r2SCAN predicts that S4 Si1 Te4 V4 [F4̄3m] has a mean phonon frequency (V) of 218 cm-1, a mean phonon frequency (Si) of 328 cm-1, a mean phonon frequency (Te) of 114 cm-1 and a mean phonon frequency (S) of 256 cm-1.
r2SCAN gives Ga2 Ru1 Sc1 [P2₁/m] a states at the Fermi level per eV per atom of its element (Sc 3d) of 0.42, a states at the Fermi level per eV per atom of its element (Ru 4d) of 0.62, a states at the Fermi level per eV per atom of its element (Ga 4s) of 0.032 and a states at the Fermi level per eV per atom of its element (Ga 4p) of 0.24.
HSE06 gives Ba2LuO3F [P4/nmm] an energy of formation of -3.35 eV/atom.
r2SCAN gives B1 Ir4 Mg2 Sc2 [I4/mmm] (remark: metallic, and in good metals electrons carry most of the heat) a bulk over shear modulus of 2.79, a longitudinal sound speed of 4.64 km/s, a transverse sound speed of 2.28 km/s, a mean sound speed of 2.57 km/s, a Debye temperature of 309 K and a minimum lattice thermal conductivity of 0.84 W/(m K).
r2SCAN with HSE06 band edges gives the C_O defect in K1 Mg1 O9 P3 [P6̄c2] (site 12l at 0.07 0.41 0.12) a zero phonon line (electron capture at charge 0) of 3.85 eV, a relaxation energy (electron capture at charge 0) of 2.61 eV, a mean phonon energy (electron capture at charge 0) of 60 meV, a classical barrier to nonradiative capture (electron capture at charge 0) of 0.15 eV, an emission peak if radiative (electron capture at charge 0) of 1.24 eV and an emission width at 300 K (electron capture at charge 0) of 1.03 eV.
r2SCAN gives Ag2 Al1 In1 Te4 [I4̄] a mean electron mass of 0.11 m_e.
r2SCAN+U predicts that B2 Cr1 Ga1 O6 [R3̄] has a nearest neighbours (B–O) of 1.38 Å, a nearest neighbours (Ga–O) of 1.99 Å and a nearest neighbours (Cr–O) of 2.01 Å.
r2SCAN gives SrRhGe3 [I4mm] a rms displacement at 298 K (Sr, c) of 0.090 Å, a rms displacement at 298 K (Sr, perpendicular to c) of 0.093 Å, a rms displacement at 298 K (Rh, c) of 0.074 Å, a rms displacement at 298 K (Rh, perpendicular to c) of 0.077 Å, a rms displacement at 298 K (Ge, c) of 0.086 Å and a rms displacement at 298 K (Ge, perpendicular to c) of 0.096 Å.
HSE06 with spin–orbit coupling gives holes in InAsSe [Pnma] a Seebeck coefficient at 900 K (doping 1e+18 per cm³) of 677 μV/K, a Seebeck coefficient at 900 K (doping 1e+19 per cm³) of 488 μV/K, a Seebeck coefficient at 900 K (doping 1e+20 per cm³) of 293 μV/K and a Seebeck coefficient at 900 K (doping 1e+21 per cm³) of 111 μV/K.
r2SCAN predicts that CaV2O6·4H2O [P-1] has an elastic constant (C11) of 73.6 GPa, an elastic constant (C12) of 24.1 GPa, an elastic constant (C13) of 53.9 GPa, an elastic constant (C22) of 57.1 GPa, an elastic constant (C23) of 30.9 GPa and an elastic constant (C33) of 87.5 GPa.
r2SCAN+rVV10 predicts that Mg2InSbTe2 [Pmn21] has a volume of 33.9 Å³/atom.
r2SCAN predicts that EuZnSi [P63/mmc] has a mean Bader basin volume (Eu) of 20.5 Å³, a mean Bader basin volume (Zn) of 19.0 Å³ and a mean Bader basin volume (Si) of 26.6 Å³.
r2SCAN predicts that Fe1 Ga1 Nb1 [Imma] has a mean Bader charge (Nb) of 0.75 e, a mean Bader charge (Fe) of -0.31 e and a mean Bader charge (Ga) of -0.44 e.
r2SCAN+rVV10 gives P-3m1 MgI2(0001) on Pnma Bi2S3(100) a work of separation of 0.195 J/m², a shortest distance across of 3.60 Å and an interface dipole of -0.174 eV.
r2SCAN gives Ca1 F8 Na2 Th1 [I4̄m2] a r2SCAN gap without the coupling of 7.71 eV.
r2SCAN+rVV10 gives Cd6 Eu11 Sb12 [C2/m] a band centre from the Fermi level (filled shells, Sb 5s) of -9.53 eV, an electrons per atom (filled shells, Sb 5p) of 3.9 and a band centre from the Fermi level (filled shells, Sb 5p) of -2.59 eV.
r2SCAN predicts that Ag5 Au1 F2 [I4/mmm] has an elastic constant (C11) of 120 GPa, an elastic constant (C12) of 111 GPa, an elastic constant (C13) of 92.8 GPa, an elastic constant (C33) of 147 GPa, an elastic constant (C44) of 4.3 GPa and an elastic constant (C66) of 47.3 GPa.
r2SCAN predicts that Cu2 Sc1 Y1 [P4/mmm] has an interband ε2 (3 eV) of 6.7 and an interband ε2 (5 eV) of 7.8.
r2SCAN+rVV10 predicts that Re1 S1 Se1 [P1̄] has a nearest neighbours (Re–S) of 2.30 Å and a nearest neighbours (Re–Se) of 2.49 Å.
r2SCAN gives As1 Ge1 Zr1 [P4/nmm] a states at the Fermi level of 0.30 per eV per atom.
r2SCAN predicts that Va_Si-Hᵢ in zircon-type HfSiO₄ (remark: the host may rearrange around v_Si–H_i(0); v_Si can rearrange into a lower defect) has a binding energy (positive if they attract) (v_Si(-1) + H_i(+1) → v_Si–H_i(0)) of 2.74 eV.
r2SCAN+rVV10 predicts that the 155Gd nuclear gamma resonance (NGR) spectrum of Ag1 Gd1 Sr1 Te3 [Cmcm] has an isomer shift against a source in SmPd3 (Gd) of 0.58 mm/s, a quadrupole coupling (Gd) of 1.66 mm/s, a field gradient Vzz (Gd) of 3.76 ×10²¹ V/m² and a field gradient's asymmetry (Gd) of 0.63.
PBEsol gives O5 Ta2 [Pbam] a volume of 17.4 Å³/atom. Experimentally, O5 Ta2 (Pmmm) has a volume of 12.73 Å³/atom (diffraction).
r2SCAN+rVV10 shifted to the HSE06 gap gives Ba3CaP2Cl2 [Cm] a refractive index at 589 nm (perpendicular to the bc plane) of 2.65, a refractive index at 589 nm (along b) of 2.76 and a refractive index at 589 nm (along c) of 2.79.